Simulation summary

At the DFT-HSE06 level, the (11-20) surface plane of Be2Hf (P6/mmm, hexagonal) (slab thickness = 15.1 Å) shows a calculated electronic band gap of 0.0 eV. According to a dielectric-dependent hybrid + spin-orbit coupling, the PbHfO3/SrHfO3 heterojunction on PrScO3(001) (remark: this method failed a lab check: barrier for electrons) has a conduction band lineup (SrHfO3 measured from PbHfO3) of 1.676 eV. At the r²SCAN+rVV10 with HSE06 band edges level, a Mg-on-Cu substitution (Mg_Cu) in Cu3S8Ta2Tl3 (C2, monoclinic) (growth environment most conducive to this defect, lattice site 4c (0.13, 0.25, 0.68)) (remark: further charges may be stable) shows a formation energy at the VBM for charge state +1 of 0.15 eV, a formation energy at the VBM for charge state 0 of 2.28 eV and a formation energy at the VBM for charge state -1 of 4.94 eV. According to r²SCAN+U, AgF6U (R-3, rhombohedral) has a V/N of 18 Å³/atom. At the r²SCAN+rVV10 level, fcc Rh(100) on sillenite Bi12GeO20(100) shows a shortest nearest-neighbour distance across the interface of 1.97 angstrom and an interface dipole (ID) of 1.29 eV. According to DFT-r2SCAN, Al2Fe2IrMn2Pt (P-4m2, tetragonal) has an imaginary part of the dielectric constant due to interband transitions at 3 eV of 16 and an imaginary part of the dielectric constant due to interband transitions at 5 eV of 7.9. According to DFT-r2SCAN, Ca2PdZn5 (Cmcm, orthorhombic) has an unscreened plasma energy of the conduction electrons of 4.32 eV, a minimum unscreened plasma energy over polarizations of 3.92 eV, a first (lowest) plasmon energy of 10.60 eV, a localized surface plasmon resonance quality factor −ε1/ε2 at 633 nm of 1.0, an opaque-surface solar absorptance α_sol of 26 % and a visible transmittance T_vis at a film thickness of 10 nm of 27 %. According to DFT-HSE06, Cu at an interstitial site (Cu_i) in amorphous O57.14Al28.57Mg14.29 (site-to-site average) (remark: this method failed its lab check; a learned potential made the glass) has an Anderson effective correlation energy U for the +1 charge state of 2.76 eV and an Anderson effective correlation energy U for the 0 charge state of -0.43 eV. At the DFT-r2SCAN level, ScNi2Si (P63/mmc) shows a modulus of elasticity in shear of 80.9 GPa, a modulus of elasticity in tension of 206 GPa, a transverse contraction ratio of 0.27, a density of 5.81 g/cm3, an incompressibility K of 146 GPa and a universal anisotropy index (5G_V/GR + KV/KR − 6) of 0.14. When CaV2O6 (C2/m) is measured, the formation enthalpy is -2329 kJ/mol (298 K, Kubaschewski's thermochemical tables). According to DFT-r2SCAN, CaV2O6 (C2/m) has an E_form of -2.8 eV atom⁻¹. At the r²SCAN+U level, Ba3CrO9Sn2 (C2/m, monoclinic) shows a vibrational free energy at 50 K of 55 meV/atom, a vibrational free energy at 100 K of 54 meV/atom, a vibrational free energy at 200 K of 43 meV/atom, a vibrational free energy at 298 K of 23 meV/atom, a vibrational free energy at 600 K of -74 meV/atom and a vibrational free energy at 1000 K of -261 meV/atom. According to DFT-r2SCAN, the (100) surface plane of Ba2NbO6Tb (I4/m, tetragonal) (terminated by O over O and Ba2TbNbO2) (remark: 4f levels left out) has an energy of occupied surface states above the valence band maximum of 0.37 eV and a mean tensile surface stress (τ11 + τ22)/2 of 0.2 N/m.